Crystal; Symmetry; Case; Functional; Remark; Result; measured
wurtzite CdS; -; dysprosium substituting for cadmium, in the growth that favours it most; r2SCAN+rVV10 with HSE06 band edges; further charges may be stable; "E_form at the VBM (q = +1) -0.81 eV; E_form at the VBM (q = 0) 1.39 eV"; -
Si₃Ti₅; P6₃/mcm, No. 193; -; r²SCAN; -; "rigidity modulus 103 GPa; elastic modulus 250 GPa"; shear modulus 96 GPa (single crystal, Hill average of elastic constants measured by resonance), Young's modulus 234 GPa (single crystal, Hill average of elastic constants measured by resonance)
Au₂Ge₇La₄Ni₆Si; I4̄2m, No. 121; +1% biaxial strain in the (001) plane; HSE06; -; "N(E) within ~0.4 eV of E_F 0.378 states/eV per atom; E_strain 1.903 meV/atom; mean in-plane stress (negative in compression) 1.621 GPa"; -
La₃Pt₇Rh₂; R3̄m, No. 166; -; r²SCAN; -; "density of states at the Fermi level with spin-orbit coupling 0.66 per eV per atom; cohesive energy with SOC 5.76 eV per atom"; -
Ge₁₉In₄K₄; P4̄3n, No. 218; temperature: 300; r²SCAN; -; "LTC in the direction of easiest heat flow at 300 K from the phonon Boltzmann equation at the r2SCAN level 2.77 W m⁻¹ K⁻¹; mean κ_lat at 300 K with no phonon–isotope scattering (r2SCAN phonon BTE) 2.81 W m⁻¹ K⁻¹; 4-phonon to total scattering rate ratio τ_4ph⁻¹/τ_tot⁻¹ for heat-carrying modes at 300 K (r2SCAN) 12 %; phonon mean free path at which the normalized cumulative κ_L reaches 0.5 (BTE with r2SCAN, T = 300 K) 84.1 nm; lattice thermal conductivity along the a axis at 300 K from the Boltzmann transport equation with r2SCAN 2.77 W m⁻¹ K⁻¹; phonon thermal conductivity along b at 300 K from r²SCAN Boltzmann transport calculations 2.77 W m⁻¹ K⁻¹"; -
CoNa₆S₄; P6₃mc, No. 186; -; r²SCAN; -; "formation energy relative to the convex hull 0.0 meV/atom; cohesive energy (E_coh) 3.24 eV per atom; crystallographic density D_x 2.32 g/cm^3"; -
GaN channel with an amorphous Al₀.₉B₀.₁O₁.₂₉N₀.₁₄ dielectric; -; -; dielectric-dependent PBE0; a learned potential made the glass; calculated E_g (insulator) 6.759 eV; -
As₂MgO₈Zn₂; P2₁/c, No. 14; electrons; r2SCAN + SOC; -; "maximum power factor divided by relaxation time at 600 K 7.2 ×10¹⁰ W/(m K² s); maximum power factor divided by relaxation time at 900 K 13 ×10¹⁰ W/(m K² s)"; -